According to an estimate of Ce³⁺'s light (r²SCAN+U ΔSCF and a learned potential's force constants, scaled to measurement), calcium yttrium aluminum oxide (CaYAlO$_4$) [I4mm] has an estimated E$_{em}$ (Ce³⁺, 5d→4f) of 2.76 eV.

According to an estimate of Ce³⁺'s light (PBEsol ΔSCF and a learned potential's force constants, scaled to measurement), Sr3MgHfSi3O12 [Ia-3] has an estimated E$_{em}$ (Ce³⁺, 5d→4f) of 2.35 eV.